[mBJ] BeHg2Te3 [Cmc2_1, No. 36]: theoretical smallest valence-to-conduction band gap at the same k-point = 1.091 eV
[r2SCAN+rVV10] amorphous TiO2–HfO2–ZrO2 (39 mol% TiO2, 37 mol% HfO2, 24 mol% ZrO2) (remark: a learned potential made the glass): harmonic specific heat at 100 K = 0.154 J g⁻¹ K⁻¹, harmonic specific heat at 150 K = 0.241 J g⁻¹ K⁻¹, harmonic specific heat at 200 K = 0.310 J g⁻¹ K⁻¹, harmonic specific heat at 250 K = 0.363 J g⁻¹ K⁻¹, harmonic specific heat at room temperature = 0.401 J g⁻¹ K⁻¹, harmonic specific heat at 400 K = 0.450 J g⁻¹ K⁻¹
[PBEsol] Ca2PdAuP2 [P-6m2]: density of states N(E) averaged over approximately EF ± 0.2 eV = 0.233 states/eV per atom, Hill shear modulus = 37.82 GPa, modulus of elasticity (Hill average) = 98.61 GPa, C11 = 182.6 GPa, C12 = 106.5 GPa, C13 = 37.64 GPa
[r2SCAN] Hf2Ir6B [Fm-3m, No. 225]: spectral reflectance R(λ) at 450 nm = 48 %, spectral reflectance R(λ) at 550 nm = 48 %, spectral reflectance R(λ) at 633 nm = 47 %, spectral reflectance R(λ) at 650 nm = 47 %
[r2SCAN+rVV10] C4H5O2N3 [P2_1, No. 4]: mean Bader charge on carbon atoms = 0.83 e, mean Bader charge on hydrogen atoms = 0.45 e, mean Bader charge on oxygen atoms = -1.27 e, mean Bader charge on nitrogen atoms = -1.02 e
[HSE06] CoPSe [P213], (001) surface, 13.8 Å film: conduction band minimum below the vacuum level = 4.51 eV
[r2SCAN+U] Li5VCl8 [Cmmm]: mean Bader charge on lithium atoms = 0.91 e, mean Bader charge on vanadium atoms = 1.78 e, mean Bader charge on chlorine atoms = -0.79 e
[r2SCAN] IrAu2Zn8 [Immm, No. 71]: mean Ir Bader volume = 20.4 Å³, mean Au Bader volume = 22.3 Å³, mean Zn Bader volume = 12.7 Å³
[r2SCAN + SOC] NASICON-type BaTi4(PO4)6, electron carriers (remark: The electrons are so heavy that they may hop rather than move in bands, which the calculation assumes): peak thermoelectric power factor per relaxation time at room temperature = 2.7 ×10¹⁰ W/(m K² s), peak thermoelectric power factor per relaxation time at 600 K = 3.1 ×10¹⁰ W/(m K² s), peak thermoelectric power factor per relaxation time at 900 K = 3.1 ×10¹⁰ W/(m K² s)
[r2SCAN+rVV10] amorphous As50Te30Sb20 (remark: a learned potential made the glass): harmonic specific heat at 100 K = 0.190 J g⁻¹ K⁻¹, harmonic specific heat at 150 K = 0.218 J g⁻¹ K⁻¹, harmonic specific heat at 200 K = 0.230 J g⁻¹ K⁻¹, harmonic specific heat at 250 K = 0.237 J g⁻¹ K⁻¹, harmonic specific heat at room temperature = 0.240 J g⁻¹ K⁻¹, harmonic specific heat at 400 K = 0.244 J g⁻¹ K⁻¹
[r2SCAN] Li2LaGaO4 [I-42m]: frequency of the lowest Γ-point optical mode (negative values denote imaginary frequencies) = 163.8 cm^-1, mean high-frequency relative permittivity = 3.760, isotropically averaged refractive index n(λ → ∞) = 1.939, birefringence Δn (ne − no) = 0.014
[r2SCAN+rVV10] calcium amidoborane (CaB2N2H10) [C2, No. 5]: B 2p electron count per atom (filled states) = 2.4, DOS-weighted average of E − E_VBM over occupied B 2p states = -3.10 eV, N 2p electron count per atom (filled states) = 4.3, DOS-weighted average of E − E_VBM over occupied N 2p states = -3.94 eV, H 1s electron count per atom (filled states) = 0.8, DOS-weighted average of E − E_VBM over occupied H 1s states = -4.16 eV
[r2SCAN+rVV10] CaLa2Te4 [P2/m, No. 10]: elastic stiffness C44 = 24.9 GPa, elastic stiffness C55 = 26.1 GPa, elastic stiffness C66 = 18.0 GPa, elastic stiffness C15 = -12.1 GPa, elastic stiffness C25 = 6.3 GPa, elastic stiffness C35 = -5.6 GPa
[HSE06] AgGaTeSe [Cc], Ag vacancy: charge-state transition level (0/-1) referenced to the VBM = 0.03 eV, charge-state transition level (0/-1) under the CBM = 1.26 eV
[perturbation theory (r2SCAN)] HgAsP [Pna2_1, No. 33], temperature: 600, bands: hse06, carriers: holes, doping: 19: ε∞ (AMSET input) = 13.0
[r2SCAN] Sc2NiGa5 [I4/mmm, No. 139]: volume per atom = 16.0 Å³ per atom
[r2SCAN+D3(BJ)] C2H8ClN5O [P-1, No. 2], uniaxial [001] strain of -4.5%: volume per atom = 9.4 Å³ per atom [experiment: unstrained C2H8ClN5O (P-1): volume = 9.67 Å³/atom (120 K, diffraction)]
[r2SCAN+U] CoAsO4 [Imma, No. 74]: formation enthalpy = -1.25 eV/atom
[r2SCAN] Sn5Ge4 [P-3]: formation enthalpy = 0.08 eV/atom
[r2SCAN] barium digermanate (BaGe2O5) [Cmce, No. 64]: bulk modulus divided by modulus of rigidity = 1.80, longitudinal speed of sound = 5.67 km s⁻¹, vt = 3.20 km s⁻¹, average sound velocity = 3.56 km s⁻¹, Debye temperature = 459 K, κph,min = 1.3 W/m-K
[r2SCAN] NaBaEuSi3O9 [P2_12_12_1, No. 19], 151Eu Mössbauer spectrum: isomeric shift of Eu referred to EuF3 = 1.9 mm/s
[rVV10] Bi4Se2S [R-3m, No. 166], at 1.5 GPa: density of states N(E) averaged over approximately EF ± 0.2 eV = 0.121 states/eV per atom
[r2SCAN with HSE06 band edges] hafnium(IV) nitride (Hf3N4) [C2/m, No. 12], interstitial N, in the growth limit that most favours this defect (remark: further charges may be stable): formation energy at the VBM for charge state -3 = 9.77 eV
[HSE06] Ti2Cr2C3N [R-3m, No. 166]: formation enthalpy = -0.36 eV/atom
[r2SCAN] Tl4PbBi3 [I4/mmm, No. 139]: formation enthalpy = 0.01 eV/atom
[r2SCAN] AgNiAuO4 [P2/m]: formation enthalpy = -0.45 eV/atom
[r2SCAN] Mg5Al7O16 [P2/m], (001) surface, ending in O over Al2O: electron work function = 7.29 eV
[r2SCAN] ZrPdAgZn [F-43m]: Pd–Zn nearest-neighbor distance = 2.80 Å, Zr–Ag nearest-neighbor distance = 2.80 Å, Zr–Pd nearest-neighbor distance = 2.80 Å
[r2SCAN+U] MgV2O2F6 [C2, No. 5]: valence-band effective DOS at room temperature = 8.8e+20 per cm³, energy offset ΔE to the next same-spin valence band = 0.08 eV, absolute energy difference between the majority- and minority-spin VBMs = 1.89 eV
[r2SCAN] LaZnSbO [P4/nmm], at 600 K: median vg (heat carriers, highest-κ direction) = 1.8 km s⁻¹, median lifetime of phonons carrying heat along the best-conducting direction = 3.0 ps
[r2SCAN] Ca4P6N12S [I-43m, No. 217]: mean Bader charge on calcium atoms = 1.56 e, mean Bader charge on phosphorus atoms = 3.68 e, mean Bader charge on nitrogen atoms = -2.24 e, mean Bader charge on sulfur atoms = -1.51 e
[r2SCAN] platinum pyrophosphate (PtP2O7) [P2_1/c, No. 14], (001) face, a half layer of O termination above O, P, PO2, a half layer of O and O, from the bulk band edges: conduction band minimum below the vacuum level = 7.97 eV